Formula, Symmetry, Case, Functional, Remark, Formation energy from the elements [eV/atom], measured
Zr5FePt2, Pbam, -, PET-OMat-S (machine-learned potential), -, -0.60, -
orthorhombic CoPtSi₂, Pmc2₁, -, r2SCAN, -, -0.59, -
triclinic ordered HgAs₀.₇₅P₁.₂₅, P1, -, HSE06, -, 0.00, -
CrB-type SiSr, -, -, r2SCAN, -, -0.55, "formation enthalpy = -103.4 kJ/mol (powder, 298 K, Knudsen effusion mass spectrometry and weight loss)"
tetragonal Cl₇Cs₂Cu, I4/mmm, -, r2SCAN+rVV10, -, -1.31, -
monoclinic PdS₆Ta₂, C2/m, -, r2SCAN+rVV10, -, -0.98, -
trigonal Cl₈Ga₂InTl, P3̄, -, r2SCAN+rVV10, -, -1.33, -
monoclinic AlNTi₃, C2/m, -, r2SCAN, -, -1.02, -
tetragonal Fe₂NbPdTi₂, I4/mmm, -, LDA, doubtful: it includes the strain energy of another functional's geometry, -0.42, -
rhombohedral ordered GaP₀.₇₅Sb₀.₂₅, R3m, -, PET-OMAD-S (machine-learned potential), -, -0.28, -
tetragonal In₂Ni₅Pb, I4/mmm, -, AM05, doubtful: it includes the strain energy of another functional's geometry, 0.13, -
YbHgPb, P63/mmc, -, r2SCAN, -, -0.41, -
Tl2Pt2O7, Fd-3m, -, r2SCAN+rVV10, -, -0.91, -
monoclinic Cs₇F₁₉Mg₆, C2/m, -, r2SCAN, -, -3.47, -
BaPdGe2, R-3m, -, r2SCAN+SOC, doubtful: it includes the strain energy of another functional's geometry, -0.66, -
Tl4UPu3S8, R-3m, -, r2SCAN+rVV10, -, -1.48, -
tetragonal Ga₂IrLaRh, I4̄m2, -, r2SCAN, -, -0.86, -
ZrRh, Cmmm, -, SOGGA, -, -0.73, -
tetragonal GaSc₅Te₄, I4/m, -, r2SCAN+rVV10, -, -1.21, -
AgCuGa2TeS3, Cm, -, WC, doubtful: it includes the strain energy of another functional's geometry, -0.43, -
monoclinic Au₂Ge₂Sr₃, C2/m, -, PBEsol, -, -0.66, -
Na2TiAlTe4, P-3m1, 2 + 2 superlattice, vdW-DF2, -, -0.73, -
tetragonal In₄MnRh₂, P4/mmm, -, r2SCAN+rVV10, -, -0.38, -
orthorhombic AlFeO₅Ti, Cmc2₁, -, r2SCAN+U, -, -2.79, -
triclinic CrO₂₄Pb₇Zr₈, P1, -, B3LYP, -, -2.74, -
Ta2Te2Se3S3, C2, 2 + 2 superlattice, PBEsol, -, -0.52, -
orthorhombic CuRuY, Imma, -, r2SCAN+SOC, -, -0.30, -
LiMgGaAlPbBi, Pm, -, r2SCAN, -, -0.22, -
Sr2SiO4, P21/m, -, SCAN+rVV10, doubtful: it includes the strain energy of another functional's geometry, -3.32, Sr2SiO4 (phase not stated): formation enthalpy = -2304.5 kJ/mol (298 K)
SrPt3Ga2, P6/mmm, -, PET-MAD-S 1.6 (machine-learned potential), -, -0.94, -
RuIrSn6, P-1, -, r2SCAN, -, -0.14, -
monoclinic GePdPt₂, C2/m, -, r2SCAN, -, -0.37, -